In4Te3 (Pnnm)
functional: r2SCAN + spin-orbit coupling
remark: The undoped crystal's own electrons and holes change the coefficient by 10 μV/K or more up to 10¹⁸ per cm³ at 600 K and up to 10¹⁹ at 900 K, and the second set's often at heavier doping and lower temperature too. Those values, of which some even have their sign reversed, hang on the gap, and on giving electrons and holes the same relaxation time. r2SCAN usually makes a gap too narrow. HSE06 gives these bands a gap of 0.44 eV
intrinsic thermopower at 300 K with a scattering rate proportional to the density of states: -198 uV/K
intrinsic thermopower at 600 K with a scattering rate proportional to the density of states: -70 uV/K
intrinsic thermopower at 900 K with a scattering rate proportional to the density of states: -35 uV/K

Ba2La4Ti5O18 (R3m)
functional: r2SCAN meta-GGA
basal-plane hole effective mass: 3.5 m_e
c-axis hole mass mh,c: 3.5 m_e

Mg6Ga3Si2Ge (C2), -0.8% biaxial strain in the (001) plane
functional: DFT (PBEsol)
lowest zone-centre optic mode frequency (negative when imaginary): 75.39 cm⁻¹

YPaV2O8 (I-4m2)
functional: r2SCAN shifted to the HSE06 gap
calculated offset of the absorption onset above the band gap: 0.12 eV
threshold energy for direct absorption of 10 per micrometer: 1.84 eV
α_dir(589 nm): 9.5 per μm
ideal PCE at 0.5 μm absorber thickness (direct transitions only): 27.9 %

AgInSe2 (C2/m)
functional: DFT (PBEsol)
V/N: 21.7 Å³/atom
experimental value: AgInSe2 (I-42d): volume = 27.00 Å³/atom (diffraction)

CaSnO3 (R-3c)
functional: r2SCAN meta-GGA
remark: has imaginary modes
most negative phonon frequency: -108 cm⁻¹
phonon cut-off frequency ν_max: 758 cm⁻¹

Sr3Mn2FeO9 (P-3m1), at 300 K
functional: r2SCAN+U
remark: metallic, and in good metals electrons carry most of the heat; the lattice part leaves out scattering by electrons, so may be too high
lattice thermal conductivity: 5.9 W/m-K
kL (no isotope scattering): 6.0 W/m-K
polycrystalline lattice thermal conductivity (100 nm grain size): 4.7 W/m-K
thermal diffusivity of the lattice: 2.0 mm²/s
volumetric heat capacity at constant volume: 2.97 MJ/(m³ K)
heat-capacity-weighted mean anharmonic linewidth relative to frequency (%): 2.6

C13H20O2 (Cc)
functional: r2SCAN+rVV10
linear pressure coefficient of Eg: -60.3 meV/GPa
calculated slope of Eg versus the natural logarithm of volume: 0.64 eV
calculated logarithmic volume derivative of the minimum direct bandgap: 0.66 eV
modulus of hydrostatic compression: 10.7 GPa

Pb3ZrTi2O9 (P4mm)
functional: HISS
calculated bandgap: 3.55 eV

Pnma Rb2ZnCl4(010) with a P4_2/mnm RuO2(110) overlayer
functional: r2SCAN+rVV10
remark: this method failed a lab check: work of separation
work of interfacial separation: 0.68 J/m2

SiC (P-4m2), under biaxial strain of +1% in the (001) plane, other dimensions fixed
functional: DFT (PBEsol)
density of states N(E) averaged over approximately EF ± 0.2 eV: 0.256 states/eV per atom

Y7Al2Te2 (Imm2)
functional: r2SCAN meta-GGA
d ln M/d ln V: 0.45
modulus of hydrostatic compression: 58.2 GPa

YScV2O8 (I-4m2), at 300 kelvin
functional: r2SCAN meta-GGA
wavenumber below which modes carry 50% of the heat in a polycrystal with 100 nm grains: 106 cm⁻¹
wavenumber below which modes carry 90% of the heat in a polycrystal with 100 nm grains: 338 cm⁻¹

calcite-type AlBO3 (R-3c), temperature: 300
functional: Boltzmann equation in PET-MAD, on a structure that the potential relaxed and DFT didn't
fractional contribution of the wave-like channel to κph at T = 300 K from the BTE using a machine-learning potential (MLP): 1.26 %
four-phonon scattering fraction for heat-carrying phonons at 300 K (BTE, MLIP): 3.5 %
Λ50 at 300 K (phonon BTE, MLIP): 36.4 nm
κL along a at 300 K (MLIP, BTE): 41.03 W/m-K
κ_lat along the b axis at 300 K from the phonon Boltzmann equation with a machine-learned potential: 41.03 W/m-K
κph ∥ c (300 K, BTE, ML potential): 39.70 W/m-K

Nb2P3 (C2/m)
functional: HSE06 hybrid DFT
formation enthalpy: -0.70 eV per atom

HfAuCu4 (F-43m), pressure: 2 GPa
functional: DFT (PBEsol)
remark: without LO-TO splitting
top zone-centre optical mode: 354 cm⁻¹

Co2CrTi3(PO4)6 (R3)
functional: r2SCAN+U
Vzz(Cr): 0.63 ×10²¹ V/m²
EFG asymmetry parameter η at the Cr site: 0.39
Cr NQCC (absolute value): 2.27 MHz
highest NQR transition frequency for Cr: 1.17 MHz

NaSr3NbO6 (R-3c), holes
functional: HSE06 + spin-orbit coupling
Seebeck coefficient S at T = 900 K and doping concentration 1e+18 cm⁻³: 853 uV/K
Seebeck coefficient S at T = 900 K and doping concentration 1e+19 cm⁻³: 655 uV/K
Seebeck coefficient S at T = 900 K and doping concentration 1e+20 cm⁻³: 457 uV/K
Seebeck coefficient S at T = 900 K and doping concentration 1e+21 cm⁻³: 260 uV/K

FeB-type LaSi (Pnma)
functional: r2SCAN meta-GGA
max. atomic moment: 0.08 Bohr magnetons
saturation magnetization: 0.00 T
Fermi-level spin polarization magnitude: 0.00 %
energy of the lowest non-ferromagnetic order relative to the ferromagnetic state: -8 meV per magnetic atom

Na2TlHgCl6 (R3)
functional: r2SCAN+rVV10
bulk resistivity times mean free path along the axis where the product is largest: 114 ×10⁻¹⁶ Ω m²

CaNi2Al (P63/mmc)
functional: r2SCAN, quasi-harmonic to first order
r²SCAN orientation-averaged coefficient of linear thermal expansion at 300 K: 11.57 ×10⁻⁶ K⁻¹
linear thermal expansivity α averaged from 300 K to 1000 K using the r2SCAN meta-GGA: 12.4 ×10⁻⁶ K⁻¹
thermodynamic Gruneisen parameter γth at T = 300 K from the r2SCAN meta-GGA: 1.04
isochoric temperature derivative of pressure at 300 K from r2SCAN: 2.24 MPa/K

SrAg4Al6 (P-6m2)
functional: r2SCAN meta-GGA
volume-specific absorption cross-section σ_abs/V of a small sphere in H₂O (400–700 nm): 13 μm²/μm³
volume-specific absorption cross-section σ_abs/V of a small sphere in H₂O (700–1350 nm): 3.5 μm²/μm³

La2Pt4Ga3Sb (P-4m2)
functional: r2SCAN meta-GGA
5p-projected local density of states at the Fermi level per eV per antimony atom: 0.18

VTe2 (C2/m)
functional: r2SCAN+rVV10
B0: 37 GPa

TaNb2W2Mo (Amm2)
functional: DFT (PBEsol)
lowest zone-centre optic mode frequency (negative when imaginary): 117.1 cm⁻¹
electron-phonon interaction constant lambda: 0.289
electron mean free path at 300 K: 13.69 nm

Gd2B4O9 (P-1), (010) surface, ending in O over Gd, from the bulk band edges
functional: r2SCAN meta-GGA
surface ionization energy: 6.23 eV

RbBi(SCN)4 (P2_12_12)
functional: r2SCAN meta-GGA
conduction-band Fröhlich electron–phonon coupling constant: 5.58
mean LO phonon frequency ωLO: 24 meV

C5H12Te4 (I-4)
functional: HSE06+BSE
binding energy E_bind of the lowest momentum-direct exciton: 1.041 eV

Mg2CdZnTe4 (P-4m2)
functional: r2SCAN meta-GGA
conduction-band effective mass: 0.16 m_e

a-Si0.75Al0.13Y0.12ON0.59
functional: r2SCAN+rVV10
remark: a learned potential made the glass
mass density ρm: 3.127 g/cm^3
elastic modulus: 138.920 GPa
average cation CN: 4.289
bond length averaged over all bonds: 1.818 Å
per-atom formation energy: -2.327 eV per atom

VSn2PtS8 (P2/m), [100] axis strained uniaxially by -1.2%
functional: OFR2
magnetic moment: 0.08 μ_B/atom

VTe4 (P4/mcc)
functional: DFT (PBEsol)
lowest zone-centre optic mode frequency (negative when imaginary): -145.0 cm⁻¹